DFT results

* cubic BaSnO3 (Pm-3m): r2SCAN, harmonic upper bound over lower bound of the lowest forbidden phonon frequency range (DFT-r2SCAN, 1 if there is none) 1.12, r2SCAN zero-point vibrational energy 54.2 meV atom⁻¹, entropy of lattice vibrations at 298 K at the r2SCAN level 120.0 J/(mol K), octahedral rotation mode frequency (r2SCAN, negative means imaginary) 77 cm⁻¹
* rhombohedral MgCN2 (R-3m): r2SCAN, harmonic upper bound over lower bound of the lowest forbidden phonon frequency range (DFT-r2SCAN, 1 if there is none) 1.26, r2SCAN zero-point vibrational energy 111.1 meV atom⁻¹, entropy of lattice vibrations at 298 K at the r2SCAN level 56.4 J/(mol K)
* tetragonal NaBaMgGaSe4 (I-4): r2SCAN, harmonic upper bound over lower bound of the lowest forbidden phonon frequency range (DFT-r2SCAN, 1 if there is none) 1.1, r2SCAN zero-point vibrational energy 27.1 meV atom⁻¹, entropy of lattice vibrations at 298 K at the r2SCAN level 309.6 J/(mol K)
* monoclinic ordered Sr0.5Ca0.5O2 (C2): r2SCAN, harmonic upper bound over lower bound of the lowest forbidden phonon frequency range (DFT-r2SCAN, 1 if there is none) 1.86, r2SCAN zero-point vibrational energy 57.6 meV atom⁻¹, entropy of lattice vibrations at 298 K at the r2SCAN level 66.9 J/(mol K)
* orthorhombic TbIrGe (Pnma), element: Ge: r2SCAN, harmonic upper bound over lower bound of the lowest forbidden phonon frequency range (DFT-r2SCAN, 1 if there is none) 1.2, r2SCAN zero-point vibrational energy 24.7 meV atom⁻¹, entropy of lattice vibrations at 298 K at the r2SCAN level 116.7 J/(mol K), average vibrational frequency of Ge (r2SCAN) 187 cm⁻¹, germanium mean force constant ⟨F⟩ calculated with r2SCAN 159 N/m, square root of the one-axis MSD of germanium atoms at 0 K calculated with the r²SCAN functional 0.0381 angstrom
* hexagonal CaNb2CN2 (P6_3/mmc): r2SCAN, harmonic upper bound over lower bound of the lowest forbidden phonon frequency range (DFT-r2SCAN, 1 if there is none) 1.09, r2SCAN zero-point vibrational energy 67.7 meV atom⁻¹, entropy of lattice vibrations at 298 K at the r2SCAN level 106.2 J/(mol K)
* La2NiZn (P21/m): r2SCAN, harmonic upper bound over lower bound of the lowest forbidden phonon frequency range (DFT-r2SCAN, 1 if there is none) 1.08, r2SCAN zero-point vibrational energy 18.8 meV atom⁻¹, entropy of lattice vibrations at 298 K at the r2SCAN level 182.0 J/(mol K)
* orthorhombic K2ZnS2 (Ibam): r2SCAN, harmonic upper bound over lower bound of the lowest forbidden phonon frequency range (DFT-r2SCAN, 1 if there is none) 1.2, r2SCAN zero-point vibrational energy 28.8 meV atom⁻¹, entropy of lattice vibrations at 298 K at the r2SCAN level 180.0 J/(mol K)
* tetragonal ScZrN2 (P4/mmm): r2SCAN, harmonic upper bound over lower bound of the lowest forbidden phonon frequency range (DFT-r2SCAN, 1 if there is none) 1.13, r2SCAN zero-point vibrational energy 67.7 meV atom⁻¹, entropy of lattice vibrations at 298 K at the r2SCAN level 65.6 J/(mol K)
* CaYNi4 (F-43m): r2SCAN, harmonic upper bound over lower bound of the lowest forbidden phonon frequency range (DFT-r2SCAN, 1 if there is none) 1, r2SCAN zero-point vibrational energy 31.1 meV atom⁻¹, entropy of lattice vibrations at 298 K at the r2SCAN level 194.4 J/(mol K)
* Lu2O2(SO4) (C2/c): r2SCAN, harmonic upper bound over lower bound of the lowest forbidden phonon frequency range (DFT-r2SCAN, 1 if there is none) 1.14, r2SCAN zero-point vibrational energy 82.0 meV atom⁻¹, entropy of lattice vibrations at 298 K at the r2SCAN level 171.0 J/(mol K)
* NbBO4 (I41/amd): r2SCAN, harmonic upper bound over lower bound of the lowest forbidden phonon frequency range (DFT-r2SCAN, 1 if there is none) 1.04, r2SCAN zero-point vibrational energy 101.0 meV atom⁻¹, entropy of lattice vibrations at 298 K at the r2SCAN level 66.0 J/(mol K)
* CsCl-type TmAu (Pm-3m): r2SCAN, harmonic upper bound over lower bound of the lowest forbidden phonon frequency range (DFT-r2SCAN, 1 if there is none) 1, r2SCAN zero-point vibrational energy 13.5 meV atom⁻¹, entropy of lattice vibrations at 298 K at the r2SCAN level 107.2 J/(mol K)
* rhombohedral Bi2S3 (R-3m): r2SCAN+rVV10, harmonic upper bound over lower bound of the lowest forbidden phonon frequency range (DFT-r2SCAN, 1 if there is none) 1, r2SCAN zero-point vibrational energy 27.7 meV atom⁻¹, entropy of lattice vibrations at 298 K at the r2SCAN level 191.5 J/(mol K); vs experiment: Bi2S3 (Pnma): standard entropy 200.4 J/(mol K) (298.15 K, evaluated compilation)
* GdScO3 (P63cm): harmonic phonons (r2SCAN, with PBEsol's Born charges) upper bound over lower bound of the lowest forbidden phonon frequency range (DFT-r2SCAN, 1 if there is none) 1, r2SCAN zero-point vibrational energy 61.5 meV atom⁻¹, entropy of lattice vibrations at 298 K at the r2SCAN level 99.0 J/(mol K), harmonic vibrational heat capacity at 298 K calculated with r2SCAN 99.0 J/(mol K)
* tetragonal ScHfAs2 (P4/mmm): r2SCAN, harmonic upper bound over lower bound of the lowest forbidden phonon frequency range (DFT-r2SCAN, 1 if there is none) 1, r2SCAN zero-point vibrational energy 31.2 meV atom⁻¹, entropy of lattice vibrations at 298 K at the r2SCAN level 134.0 J/(mol K)